First-principles data

Ru2B3 (ruthenium boride) (space group #194) | r2SCAN | equilibrium volume at room temperature: 9.44 Å³/atom | ρ(300 K): 8.25 g/cm³ | static bulk modulus: 309 GPa | bulk modulus of elasticity at 0 K: 301 GPa | bulk modulus of elasticity at room temperature: 298 GPa | heat capacity Cp at room temperature: 86.0 J/(mol K) [lab value: volume 9.36 Å³/atom (diffraction), density 8.32 g/cm³ (hexagonal, theoretical density)]
MnFeNi (space group Imm2) | PBEsol+DMFT | electronic specific-heat coefficient γ: 28.497 mJ/(mol K²)
LaRhGe (space group P4/nmm) | PBEsol+DMFT | electronic specific-heat coefficient γ: 6.273 mJ/(mol K²)
CaMoF5 (space group C2/c) | r²SCAN+U | vibrational entropy at 50 K: 17.5 J/(mol K) | vibrational entropy at 100 K: 56.7 J/(mol K) | vibrational entropy at 200 K: 129.5 J/(mol K) | vibrational entropy at 298 K: 185.5 J/(mol K) | vibrational entropy at 600 K: 296.8 J/(mol K) | vibrational entropy at 1000 K: 383.6 J/(mol K)